According to BEEF-vdW, Pt3Ga [#221] (using the Pt3Pb cell parameters) has a density of electronic states g(E) within roughly 0.2 eV on either side of the Fermi level of 0.935 states/eV per atom and a ⟨vF⟩ of 2.882 10⁵ m/s. According to GGA-PBEsol, TiCoIrAl [#47] has a density of electronic states g(E) within roughly 0.2 eV on either side of the Fermi level of 0.577 states/eV per atom, a ⟨vF⟩ of 3.087 10⁵ m/s, a spin polarization near the Fermi level of 29.53 %, a Hill shear modulus of 90.15 GPa, an aggregate Young's modulus Y (VRH) of 237.2 GPa and a maximum site-projected spin moment of 0.790 Bohr magnetons. At the GGA-PBEsol level, Nb5Pt4Cu [P4/mmm] (remark: doubtful) shows a density of electronic states g(E) within roughly 0.2 eV on either side of the Fermi level of 0.704 states/eV per atom. According to r²SCAN, Hf2TiNi [#99] has a density of electronic states g(E) within roughly 0.2 eV on either side of the Fermi level of 1.038 states/eV per atom, a ⟨vF⟩ of 2.413 10⁵ m/s, an isotropically averaged Drude plasma energy of 3.594 eV, a ħω_p,ab of 3.746 eV, an ωp ∥ c of 3.268 eV and a direction-averaged resistivity scaling figure of merit (ρ0λ) of 11.41 10⁻¹⁶ Ω m². At the PBEsol+SOC level, BeFe2Si [#225] (using the CoFe2Si cell parameters) shows a density of electronic states g(E) within roughly 0.2 eV on either side of the Fermi level of 0.999 states/eV per atom, a maximum site-projected spin moment of 0.646 Bohr magnetons and a maximum absolute site-resolved orbital moment m_orb of 0.035 Bohr magnetons. According to r²SCAN-L, LaZnSn2Si [#107] has a density of electronic states g(E) within roughly 0.2 eV on either side of the Fermi level of 0.370 states/eV per atom. At the HSE06+D3(BJ) level, HfWS3Se [#160] (using the TiWS3Se cell parameters) shows a density of electronic states g(E) within roughly 0.2 eV on either side of the Fermi level of 0.163 states/eV per atom. According to MS-B86bl, Cu2GeTe3 [#44] has a density of electronic states g(E) within roughly 0.2 eV on either side of the Fermi level of 0.165 states/eV per atom. According to r²SCAN, TiNb2Ru5Al2 [#123] has a density of electronic states g(E) within roughly 0.2 eV on either side of the Fermi level of 0.379 states/eV per atom. According to HSE06, Ru2Ga3 [#139] (remark: doubtful) has a density of electronic states g(E) within roughly 0.2 eV on either side of the Fermi level of 0.262 states/eV per atom. At the optB88-vdW level, CoTeI [Pmmn] (at 2 GPa) shows a density of electronic states g(E) within roughly 0.2 eV on either side of the Fermi level of 0.491 states/eV per atom. According to r²SCAN, a (001)-oriented Pt2GeSn surface [#59] (13.7 Å slab) has a density of electronic states g(E) within roughly 0.2 eV on either side of the Fermi level of 0.351 states/eV per atom. According to MS-B86bl, BaAuGaSn2 [#107] has a density of electronic states g(E) within roughly 0.2 eV on either side of the Fermi level of 0.331 states/eV per atom. At the LDA level, UCo2In [#225] shows a density of electronic states g(E) within roughly 0.2 eV on either side of the Fermi level of 1.629 states/eV per atom, a ⟨vF⟩ of 1.854 10⁵ m/s, a spin polarization near the Fermi level of 7.22 % and a maximum site-projected spin moment of 0.494 Bohr magnetons. According to PBEsol+SOC, cubic perovskite BaNbO3 [#221] has a density of electronic states g(E) within roughly 0.2 eV on either side of the Fermi level of 0.242 states/eV per atom. At the HSE06 level, BaLi2AlS4 [#23] shows a density of electronic states g(E) within roughly 0.2 eV on either side of the Fermi level of 0.854 states/eV per atom. At the WC level, In2BiS [#166] shows a density of electronic states g(E) within roughly 0.2 eV on either side of the Fermi level of 0.506 states/eV per atom and a ⟨vF⟩ of 7.695 10⁵ m/s. At the WC level, a (100)-oriented MgPdGa surface [#107] (6.5 Å slab) (remark: doubtful) shows a density of electronic states g(E) within roughly 0.2 eV on either side of the Fermi level of 0.363 states/eV per atom. According to GGA-PBEsol, Nb8Ni [#139] has a density of electronic states g(E) within roughly 0.2 eV on either side of the Fermi level of 0.981 states/eV per atom. At the HSE06 level, PtRhCuAl3 [#25] shows a density of electronic states g(E) within roughly 0.2 eV on either side of the Fermi level of 0.336 states/eV per atom. According to HSE06, La4Al2O [#139] (using the La4In2O cell parameters) has a density of electronic states g(E) within roughly 0.2 eV on either side of the Fermi level of 0.435 states/eV per atom, a Hill shear modulus of 28.44 GPa, an aggregate Young's modulus Y (VRH) of 71.14 GPa, a single-crystal elastic constant C11 of 103.3 GPa, a single-crystal elastic constant C12 of 32.66 GPa and a single-crystal elastic constant C13 of 25.04 GPa. As measured, CoPt (P4/mmm) has an ordered moment of 1.7 μB (for Co, on a powder). According to GGA-PBEsol, fct CoPt has a density of electronic states g(E) within roughly 0.2 eV on either side of the Fermi level of 1.088 states/eV per atom, a ⟨vF⟩ of 3.858 10⁵ m/s, a spin polarization near the Fermi level of -62.04 % and a maximum site-projected spin moment of 1.835 Bohr magnetons. According to rSCAN, IrNi4CuAl4 [Cm] (+3% biaxial strain in the (100) plane) has a density of electronic states g(E) within roughly 0.2 eV on either side of the Fermi level of 0.481 states/eV per atom. At the WC level, Sc2Ti4C3 [#12] shows a density of electronic states g(E) within roughly 0.2 eV on either side of the Fermi level of 0.689 states/eV per atom.